Experimental results

CsB9O14 (P2221, 96 atoms per cell, diffraction) | lab-measured | unit cell volume 1205 Å³
LaCrGe3 (P63/mmc, 10 atoms per cell, single crystal, 295 K, single-crystal X-ray diffraction) | lab-measured | unit cell volume 192 Å³
LiAl2Pd (Fm-3m, 16 atoms per cell, diffraction) | lab-measured | unit cell volume 221 Å³
NaFePO4 (Pnma, 28 atoms per cell, 296 K, diffraction) | lab-measured | unit cell volume 320.1 Å³